DFT results

monoclinic Cl5 Na1 Np1 Tl1 (C2/c)
functional: r²SCAN+rVV10
hole mass (at 4° from c): 5.2 m_e
hole mass (at 4° from the normal to the bc plane): 34 m_e

monoclinic Ag1 Br8 La2 Rb1 (P2/m)
functional: r²SCAN+rVV10
energy above hull: 119 meV/atom
cohesive energy: 3.86 eV/atom
density: 4.23 g/cm³

RaRhCuH6 (P213)
functional: DFT-r2SCAN
formation energy: -0.32 eV per atom

hexagonal Ca1 Ga1 Zn1 (P6₃/mmc)
functional: DFT-PBEsol
density of states within about 0.2 eV of the Fermi level: 0.414 states/eV per atom
shear modulus (Hill average): 40.53 GPa
Young's modulus (Hill average): 96.07 GPa
elastic constant C11: 139.3 GPa
elastic constant C12: 25.97 GPa
elastic constant C13: 29.59 GPa

tetragonal Hf3 Te2 (I4/mmm), +1.5% [100] uniaxial strain
functional: vdW-DF2
density of states within about 0.2 eV of the Fermi level: 0.647 states/eV per atom
energy relative to the unstrained cell: 1.586 meV/atom
uniaxial stress, positive in tension: 1.218 GPa

rhombohedral Bi1 Si1 Te3 (R3̄)
functional: r²SCAN+rVV10
energy above hull: 0.0 meV/atom
cohesive energy: 3.20 eV/atom
density: 6.12 g/cm³
formation energy with spin-orbit coupling: -0.176 eV/atom

Pt(111)/BN(0001) (layered boron nitride type) interface
functional: r²SCAN+rVV10
spacing: 3.23 Å

tetragonal As3 La2 Pt1 Rh4 (P4̄m2)
functional: DFT-r2SCAN
states at the Fermi level per eV per atom of its element (La 5d): 0.36
states at the Fermi level per eV per atom of its element (La 4f): 0.080
states at the Fermi level per eV per atom of its element (Rh 4d): 0.39
states at the Fermi level per eV per atom of its element (Pt 5d): 0.42
states at the Fermi level per eV per atom of its element (As 4s): 0.024
states at the Fermi level per eV per atom of its element (As 4p): 0.32

rhombohedral Be1 Bi2 Cs1 K3 (R3m)
functional: DFT-PBEsol
hole mass (harmonic mean over directions): 1.724 m_e
shear modulus (Hill average): 5.84 GPa
Young's modulus (Hill average): 15.09 GPa
highest zone-centre vibration of the computed cell: 649.7 cm⁻¹
energy of mixing from Cs4BeBi2 and K4BeBi2 in the R-3m structure: 9.412 meV/atom
Poisson's ratio (Hill average): 0.291

orthorhombic Ho2 Ni2 Pb1 (Cmmm)
functional: DFT-r2SCAN
plasma energy: 4.7 eV
root mean square Fermi speed: 0.55 ×10⁶ m/s
states of both spins at Fermi level: 0.57 per eV per atom
electron phonon coupling lambda: 0.40
transport electron phonon coupling: 0.46
phonon energy below which half of the transport coupling lies: 10 meV

tetragonal Au1 Ga6 Sr1 (P4/mmm)
functional: DFT-r2SCAN
resistivity times mean free path along worst axis: 30.4 ×10⁻¹⁶ Ω m²

Sc2InAl2N5 (I4mm)
functional: DFT-PBEsol
lowest optical phonon at the zone centre (negative if imaginary): 90.24 cm⁻¹

triclinic C₂₂H₃₀NiS₄ (P1̄)
functional: r²SCAN+rVV10
formation energy: -0.09 eV per atom

Mn2FeRu (Pmm2), at 4 GPa
functional: PET-OMat-S (machine-learned potential)
volume: 11.1 Å³ per atom

cubic In1 Ni1 Ru1 Sc1 (F4̄3m)
functional: optPBE-vdW
elastic constant C44: 70.53 GPa
Poisson's ratio (Hill average): 0.323
longitudinal speed of sound in a polycrystal: 5.057 km/s
transverse speed of sound in a polycrystal: 2.585 km/s
elastic Debye temperature: 340.4 K

tetragonal Ca1 In6 Mg1 (P4/mmm)
functional: DFT-r2SCAN
shear modulus: 11.2 GPa
Young's modulus: 31.0 GPa
Poisson ratio: 0.38
density: 6.23 g/cm³
hydrostatic bulk modulus: 42.8 GPa
universal anisotropy index: 0.78

orthorhombic Cs2 Mo1 O1 S3 (Pnma)
functional: r²SCAN+rVV10
electrons per atom (filled shells, S 3p): 4.7
band centre from the valence band top (filled shells, S 3p): -1.46 eV

monoclinic copper hydroxide fluoride (P2₁/c)
functional: r²SCAN+rVV10
rms displacement along one axis at 0 K (Cu): 0.043 Å
rms displacement along one axis at 0 K (O): 0.056 Å
rms displacement along one axis at 0 K (H): 0.123 Å
rms displacement along one axis at 0 K (F): 0.065 Å

rhombohedral Hg5 S1 Se2 Te2 (R3m)
functional: PET-OMAD-S+D3(BJ) (machine-learned potential)
formation energy: -0.09 eV per atom

trigonal Mn1 S6 Ti2 (P3̄m1)
functional: r²SCAN+rVV10
effective density of valence states at 300 K: 5e+19 per cm³
distance to the next valence band of its spin: 0.00 eV
distance to the valence top of the other spin: 0.01 eV

tetragonal Ge4 Ir3 Pd1 Sr2 (P4̄m2)
functional: DFT-r2SCAN
electrons per atom (filled shells, Ge 4p): 2.9
band centre from the Fermi level (filled shells, Ge 4p): -3.74 eV

alpha-K₂Hg₃Sn₂S₈
functional: r²SCAN+rVV10
elastic constant (C11): 43.7 GPa
elastic constant (C12): 16.2 GPa
elastic constant (C13): 12.1 GPa
elastic constant (C22): 38.3 GPa
elastic constant (C23): 15.9 GPa
elastic constant (C33): 26.2 GPa

ZrTiO4 (I41md), (110) surface, 9.4 Å film
functional: HSEsol
calculated smallest direct gap: 4.658 eV
expt.: bulk ZrTiO4 (alloy, Pbcn): band gap 3.65 eV (diffuse reflectance at room temperature)

Zr3TiCo3 (C2/m)
functional: DFT-r2SCAN
log moment slope with log volume: 11.9
hydrostatic bulk modulus: 131 GPa

Bi2Ta3Te5 (I-43m)
functional: DFT-HSE06
calculated least direct gap: 1.26 eV

trigonal Fr3 Lu1 O8 P2 (P3̄m1), Zr at the Lu position
functional: r²SCAN with HSE06 band edges
unpaired electrons (charge +1): 0.00
unpaired electrons (charge 0): 1

Rb3Sr2NpO6 (C2/m)
functional: r²SCAN shifted to the HSE06 gap
refractive index at 589 nm (nearly perpendicular to the ab plane): 1.80
refractive index at 589 nm (at 6° from a): 1.83
refractive index at 589 nm (along b): 1.84

monoclinic Rb2 S6 Sc2 Zr1 (C2/m)
functional: r²SCAN + spin-orbit coupling
valence spin splitting: 0.00 meV
valence spin splitting coefficient α: 0.00 eV Å
conduction spin splitting: 0.00 meV
conduction spin splitting coefficient α: 0.00 eV Å

tetragonal Au1 Fe2 Pt9 (P4/mmm)
functional: DFT-r2SCAN
field gradient's asymmetry (Fe): 0.00

MgWNi14 (P4/mmm)
functional: DFT-r2SCAN
mean Bader basin volume (Mg): 4.7 Å³
mean Bader basin volume (W): 13.5 Å³
mean Bader basin volume (Ni): 11.3 Å³

NaTlPuF6 (P-31c)
functional: r²SCAN+U
other spins edge below the valence band top: 0.62 eV
other spins edge above the conduction band bottom: 0.99 eV

tetragonal Cu1 O1 Sc1 Se1 (P4/nmm)
functional: DFT-r2SCAN
elastic constant (C11): 203 GPa
elastic constant (C12): 64.2 GPa
elastic constant (C13): 59.5 GPa
elastic constant (C33): 145 GPa
elastic constant (C44): 17.3 GPa
elastic constant (C66): 58.1 GPa